DFT results

Q: What does PBEsol give for Pd$_3$Si$_4$Y$_2$Zn (No. 115)?
A: The volume per atom is 17 Å3/atom.

Q: What does r2SCAN give for IK$_2$LaO$_6$ (No. 225)?
A: The volume per atom is 15 Å3/atom.

Q: What does r²SCAN+U give for F$_5$O$_7$V$_6$ (No. 1)?
A: The volume per atom is 11 Å3/atom.

Q: What does PBEsol give for O$_7$Si$_2$SrTi (No. 63) (+1.5% uniaxial strain along [001])?
A: The volume per atom is 13 Å3/atom.

Task: estimate the r2SCAN result for OSc$_3$Zr (No. 8).
Answer: volume per atom 19 Å3/atom

Q: What does r²SCAN+rVV10 give for Br$_2$Hg$_2$S$_2$Sn (No. 14)?
A: The volume per atom is 28 Å3/atom.

Q: What does HISS give for Ge$_3$Ni$_5$Pd (No. 38) (remark: doubtful: it relaxed to a cell whose proportions differ from the given one's by over 8%)?
A: The volume per atom is 12 Å3/atom.

Task: estimate the vdW-DF3-opt2 result for RhS$_3$Sb (No. 62).
Answer: volume per atom 20 Å3/atom

Experiment gives unstrained GeMgO3 (C2/c) a volume of 10.88 Å³/atom (293 K, diffraction).
Q: What does SevenNet-0+D3(BJ) (machine-learned potential) give for GeMgO$_3$ (No. 11) (+2.4% biaxial strain in the (001) plane)?
A: The volume per atom is 12 Å3/atom.

Task: estimate the r2SCAN result for NiSiSr (No. 187).
Answer: volume per atom 22 Å3/atom

Q: What does r2SCAN give for In2GaAlSe4 (No. 82)?
A: The volume per atom is 28 Å3/atom.

Task: estimate the PET-OMat-S+D3(BJ) (machine-learned potential) result for CdHg$_5$S$_4$Se$_2$ (No. 1).
Answer: volume per atom 24 Å3/atom

Task: estimate the PBEsol result for Al$_5$Ga (No. 65).
Answer: volume per atom 16 Å3/atom

Q: What does r²SCAN+U give for Li$_2$Ni$_3$O$_8$Sn (No. 12)?
A: The volume per atom is 10 Å3/atom.

Task: estimate the r²SCAN+D3(BJ) result for C2Cl4N3P (Cmcm) (-2% uniaxial strain along [001]).
Answer: volume per atom 19 Å3/atom

Task: estimate the PET-OMAD-S+D3(BJ) (machine-learned potential) result for C$_6$H$_{16}$B$_2$Cl$_4$N$_2$ (No. 2).
Answer: volume per atom 9 Å3/atom